| Crystal | Space group | Method | Remark | Formation energy per atom [eV per atom] | experiment |
|---|---|---|---|---|---|
| SmHP$_4$O$_{12}$ | P$\bar{1}$, no. 2 | r2SCAN | - | -2.50 | - |
| Y2HfIn2 | Immm | PBEsol | - | -0.28 | - |
| Ba3BN3 | P4/mmm | r2SCAN | - | -1.00 | - |
| AlFe$_4$Mg | F$\bar{4}$3m, no. 216 | r2SCAN | - | 0.06 | - |
| Zn2InGaO5 | P63/mmc | r2SCAN | - | -1.83 | - |
| Ni$_2$Cu$_2$IrTa | Imm2, no. 44 | LDA | doubtful: it includes the strain energy of another functional's geometry | -0.22 | - |
| TaGdCa$_2$O$_6$ double perovskite | - | r2SCAN | - | -3.43 | - |
| C9H11Cl3N2O5 | P-1 | r2SCAN+rVV10 | - | -0.38 | - |
| Al$_5$Rh$_4$Co | P4/m, no. 83 | LDA | doubtful: it includes the strain energy of another functional's geometry | -0.99 | - |
| K3Zn2Cl2F5 | I4/mmm | r2SCAN | - | -2.58 | - |
| IrAlBiO$_6$ | P$\bar{3}$1c, no. 163 | r2SCAN | - | -1.60 | - |
| Sn$_2$Cu$_3$Ag$_3$ | R3m, no. 160 | r2SCAN | - | 0.11 | - |
| Ti2TaZn | P4/mmm | r2SCAN | - | -0.08 | - |
| Zr$_4$NiTe$_8$ | P$\bar{3}$m1, no. 164 | r2SCAN | - | -0.93 | - |
| RuCu$_3$O$_6$ | R$\bar{3}$, no. 148 | r2SCAN | - | -0.76 | - |
| tungsten(VI) oxide (WO$_3$) | P6$_3$/mcm, no. 193 | PBEsol | - | -2.20 | WO3 (monoclinic, P21/c): formation enthalpy -842.7 kJ/mol (298 K) |
| Rh$_7$Mg$_4$As$_6$ | Im$\bar{3}$m, no. 229 | r2SCAN | - | -0.70 | - |
| SnRuMg | Fdd2, no. 43 | r2SCAN | - | -0.17 | - |
| ScAu | Pm-3m | r2SCAN+D3 | - | -0.87 | formation enthalpy -152 kJ/mol |
| Dy5Mn2O12 | C2/m | r2SCAN+U | - | -3.27 | - |
| NiTi$_3$S$_6$ | R$\bar{3}$, no. 148 | PBEsol | - | -1.31 | - |
| Li2Be2MnAl2O7 | P3m1 | r2SCAN+U | - | -2.83 | - |
| Zr$_2$N$_2$S | P6$_3$/mmc, no. 194 | HSE06 | - | -1.89 | - |
| NbTi$_3$S$_8$ | P$\bar{3}$m1, no. 164 | r2SCAN+rVV10 | doubtful: it includes the strain energy of another functional's geometry | -1.48 | - |
| PdRhNiTa | Pmmm, no. 47 | r2SCAN | - | -0.46 | - |
| TaIrCoNi | I-4m2 | LDA | doubtful: it includes the strain energy of another functional's geometry | -0.34 | - |
| CdPb$_4$Se$_3$Te$_2$ | R$\bar{3}$m, no. 166 | r2SCAN+rVV10 | - | -0.58 | - |
| Cu$_4$Nb | I4/m, no. 87 | LDA | doubtful: it includes the strain energy of another functional's geometry | 0.12 | - |
| NaBi(CO3)2 | C2/c | r2SCAN | - | -1.58 | - |
| PaScK$_2$Te$_4$ | P2/m, no. 10 | r2SCAN+rVV10 | - | -1.30 | - |
| Cu$_3$Pd$_6$Fe | P2$_1$/m, no. 11 | r2SCAN | - | -0.11 | - |
| ZrBi$_3$CuNa$_2$S$_8$ | C2/m, no. 12 | HSE06 | - | -0.80 | - |